Simulation summary

- Hg2GeSe4 (space group I-4, #82): HSE06 calculated direct band gap 1.25 eV [experiment: optical gap 1.17 eV (at an unstated temperature, by diffuse reflectance)]
- KCuH2 (space group I4/mcm, #140): HSE06 calculated direct band gap 2.81 eV